Simulation summary

r²SCAN+rVV10 with HSE06 band edges run on F-43m GaP(110) on R-3 Y6WO12(01-12) finished: valence offset (film less substrate) = 1.84 eV, conduction offset (film less substrate) = -0.368 eV
rMS-RPBEl run on ZnPd2Ag [P4/mmm], P4/mmm starting geometry (remark: doubtful) finished: mean Fermi velocity = 9.279 10⁵ m/s
DFT-r2SCAN run on Pd48La8Ca8C [P4/mmm], NSP calculation finished: density = 9.49 g/cm³, cohesive energy = 4.55 eV/atom, states at Fermi level = 0.376 per eV per atom
r²SCAN+U run on Ti3Fe4O12 [C2/m] finished: largest atomic moment = 3.94 μB, magnetisation = 0.00 T, lead of parallel spins over the best other order = -132 meV per magnetic atom
DFT-r2SCAN run on CuPr2O4 [Cmce] finished: shear modulus = 65.3 GPa, Young's modulus = 170 GPa, Poisson ratio = 0.30, density = 7.30 g/cm³, hydrostatic bulk modulus = 138 GPa, universal anisotropy index = 0.62 [experimental value: CuPr2O4 (I4/mmm): bulk modulus 160 GPa (powder, 300 K, X-ray diffraction under pressure)]
r²SCAN+rVV10 run on C5H4N2O4Zn [P21/c] finished: mean Bader basin volume (Zn) = 9.4 Å³, mean Bader basin volume (C) = 7.7 Å³, mean Bader basin volume (O) = 14.7 Å³, mean Bader basin volume (N) = 14.7 Å³, mean Bader basin volume (H) = 4.6 Å³
DFT-r2SCAN run on EuCu6P2 [P4/mmm] finished: unscreened plasma energy of free electrons = 4.59 eV, lowest plasmon = 15.44 eV, plasmonic quality −ε1/ε2 at 633 nm = 0.27, sunlight absorbed by an opaque piece = 42 %, daylight through a 10 nm film = 38 %, width of hyperbolic range = 0.00 eV
r²SCAN+U run on Co3NiMgO8 [R-3m] finished: effective density of valence states at 300 K = 2.3e+20 per cm³, distance to the next valence band of its spin = 0.29 eV, distance to the valence top of the other spin = 0.29 eV
DFT-r2SCAN run on Li4AmB2O6 [P42/mnm] finished: magnetisation = 0.59 T
DFT-r2SCAN run on LaPN2 [C2/c] finished: mean on site force constant (La) = 153 N/m, mean on site force constant (P) = 435 N/m, mean on site force constant (N) = 259 N/m
DFT-HSE06 run on V2PaInO8 [I-4] finished: theoretical least direct gap = 2.26 eV, theoretical band gap with spin-orbit coupling = 2.18 eV
DFT-r2SCAN run on Ti3Sr2BaO9 [P-3m1], under biaxial strain of +2.4% in the (0001) plane, other dimensions fixed finished: mean distance to the nearest neighbour = 2.160 Å, shortest distance from Ba to its first shell of neighbours = 2.836 Å, longest distance from Ba to its first shell of neighbours = 2.855 Å
PET-OMAD-S (machine-learned potential) run on AlIn2MgSr [I-4m2] finished: shear modulus (Hill average) = 23.75 GPa, Young's modulus (Hill average) = 59.83 GPa, elastic constant C11 = 61.88 GPa, elastic constant C12 = 30.67 GPa, elastic constant C13 = 26.42 GPa, elastic constant C33 = 84.44 GPa
DFT-r2SCAN run on phenakite-type BeLi2F4, for T = 600 K finished: cubic forces at classical thermal displacements percent of harmonic = 30, four phonon percent of heat carrying phonons scattering = 31, tunnelling percent of conductivity = 46
r²SCAN+U run on CoMgSi2O6 [C2/c] finished: Neel temperature = 18 K, mean field temperature = 33 K, Curie Weiss temperature = 19 K, magnon bandwidth = 10 meV, fastest magnon speed = 1.0 km/s, slowest magnon speed = 0.78 km/s
DFT-r2SCAN run on Mn2BaP2 [I4/mmm] finished: mean on site force constant (Ba) = 49 N/m, mean on site force constant (Mn) = 126 N/m, mean on site force constant (P) = 121 N/m
r²SCAN+rVV10 run on Sn2AgKBr6 [P1] finished: mean electron effective mass = 0.77 electron masses
DFT-r2SCAN run on crystalline NbZn on amorphous ZrO2 with 7 O/nm² between them (remark: a learned potential made the glass; this method failed its lab check) finished: effective work function = 4.005 eV
DFT-r2SCAN run on Na2O2 [P-62m] (remark: signs depend on the cell's orientation) finished: Pockels coefficient (r11) = 0.55 pm/V
DFT-r2SCAN run on Hf2Pd9In [P4/mmm] finished: states at the Fermi level = 0.20 per eV per atom
DFT-HSE06 run on ReLaCs2N4 [I-4] finished: theoretical band gap = 2.81 eV
DFT-PBEsol run on Ni5FeAs [P4/mmm] finished: formation energy = -0.12 eV per atom
r²SCAN+rVV10 run on Ti2MnTe6 [P-3m1] finished: elastic constant (C11) = 78.0 GPa, elastic constant (C12) = 18.0 GPa, elastic constant (C13) = 19.4 GPa, elastic constant (C33) = 28.8 GPa, elastic constant (C44) = 10.7 GPa, elastic constant (C14) = -5.2 GPa
DFT-r2SCAN run on InAu3Sr2Ge4 [P-4m2] finished: permittivity at 633 nm (ε1) = 2.0, permittivity at 633 nm (ε2) = 18